Q: What cell volume has been measured for CaCO3 (Pnma, 20 atoms per cell, diffraction)?
A: 250.4 Å³, or 12.52 Å³ per atom.

Q: What cell volume has been measured for HfSiS (P4/nmm, 6 atoms per cell, diffraction)?
A: 99.12 Å³, or 16.52 Å³ per atom.

Q: What cell volume has been measured for C4H3ClO (P-1, Z = 4, 150 K, diffraction)?
A: 414.5 Å³, or 11.51 Å³ per atom.

Q: What cell volume has been measured for BaGe6 (Cmcm, Z = 4, 293 K, powder X-ray diffraction)?
A: 636.5 Å³, or 22.73 Å³ per atom.

Q: What cell volume has been measured for VHfF6 (Fm-3m, Z = 4, diffraction)?
A: 520.1 Å³, or 16.25 Å³ per atom.

Q: What cell volume has been measured for NdB6 (CaB6 type (D21), Pm-3m, Z = 1)?
A: 69.43 Å³, or 9.92 Å³ per atom.

Q: What cell volume has been measured for CrSi (B20 (FeSi type), P213, 8 atoms per cell, X-ray diffraction)?
A: 99.19 Å³, or 12.40 Å³ per atom.

Task: give the experimental result for Mn3Ni2Si (Fd-3m, 96 atoms per cell, polycrystal, powder X-ray diffraction).
Answer: cell volume 1244 Å³, or 12.96 Å³ per atom

Q: What cell volume has been measured for Cs2UO4 (I4/mmm, 14 atoms per cell, ceramic, 298 K, hot-pressed sample, powder XRD)?
A: 287.1 Å³, or 20.51 Å³ per atom.

Q: What cell volume has been measured for SrPd5 (P6/mmm, Z = 1, diffraction)?
A: 110.2 Å³, or 18.37 Å³ per atom.

Task: give the experimental result for ZrB2 (P6/mmm, Z = 1).
Answer: cell volume 30.65 Å³, or 10.22 Å³ per atom

Q: What cell volume has been measured for SrO (Fm-3m, 8 atoms per cell)?
A: 135.2 Å³, or 16.90 Å³ per atom.

Q: What cell volume has been measured for NdOBr (PbFCl type, P4/nmm, 6 atoms per cell)?
A: 122.2 Å³, or 20.37 Å³ per atom.

Q: What cell volume has been measured for NaNO3 (calcite type (NaNO3 structure), hexagonal cell, R-3c, hexagonal axes, 30 atoms per cell, 296 K)?
A: 374.5 Å³, or 12.48 Å³ per atom.

Task: give the experimental result for AlAs (zincblende, F-43m, 8 atoms per cell, 298 K).
Answer: cell volume 177.5 Å³, or 22.19 Å³ per atom

Q: What cell volume has been measured for Tb2Fe3Si5 (Sc2Fe3Si5 type, P4/mnc, 40 atoms per cell)?
A: 596.1 Å³, or 14.90 Å³ per atom.

Q: What cell volume has been measured for KCl (sylvite, rock salt, Fm-3m, 8 atoms per cell, 298 K, X-ray diffraction)?
A: 249.2 Å³, or 31.15 Å³ per atom.

Task: give the experimental result for Co2P (Pnma, Z = 4, diffraction).
Answer: cell volume 131.1 Å³, or 10.92 Å³ per atom

Q: What cell volume has been measured for HoIr2 (Fd-3m, Z = 8, diffraction)?
A: 420.2 Å³, or 17.51 Å³ per atom.

Q: What cell volume has been measured for Ga5Pd (I4/mcm, 24 atoms per cell, diffraction)?
A: 415.9 Å³, or 17.33 Å³ per atom.

Q: What cell volume has been measured for Rh17S15 (cubic miassite type, Pm-3m, 64 atoms per cell, powder XRD)?
A: 973 Å³, or 15.20 Å³ per atom.

Task: give the experimental result for C8H8N4S (P-1, Z = 2, diffraction).
Answer: cell volume 426.7 Å³, or 10.16 Å³ per atom

Q: What cell volume has been measured for C2H7N6I (Pna21, Z = 4, 200 K, diffraction)?
A: 802.4 Å³, or 12.54 Å³ per atom.

Task: give the experimental result for LiNbO3 (R3c, hexagonal axes, 30 atoms per cell, powder XRD).
Answer: cell volume 318 Å³, or 10.60 Å³ per atom

Q: What cell volume has been measured for C5H10P2O7N2 (P-1, Z = 2, 298 K, diffraction)?
A: 475.3 Å³, or 9.14 Å³ per atom.

Task: give the experimental result for Tc4Si7 (tP44 chimney-ladder, P-4c2, Z = 4).
Answer: cell volume 595.7 Å³, or 13.54 Å³ per atom

Q: What cell volume has been measured for Li2CoPO4F (orthorhombic, Pnma, Z = 8, powder, X-ray diffraction)?
A: 726.4 Å³, or 10.09 Å³ per atom.

Q: What cell volume has been measured for ZrSiO4 (zircon, I41/amd, Z = 4)?
A: 261.1 Å³, or 10.88 Å³ per atom.

Task: give the experimental result for ZnCu (Pm-3m, 2 atoms per cell).
Answer: cell volume 25.87 Å³, or 12.93 Å³ per atom

Q: What cell volume has been measured for Ga (Cmce, 8 atoms per cell, diffraction)?
A: 155.8 Å³, or 19.47 Å³ per atom.

Task: give the experimental result for C6H5ON3S (P21, 32 atoms per cell, diffraction).
Answer: cell volume 347.6 Å³, or 10.86 Å³ per atom

Task: give the experimental result for AsIF12 (Pa-3, 56 atoms per cell, 200 K, diffraction).
Answer: cell volume 833 Å³, or 14.87 Å³ per atom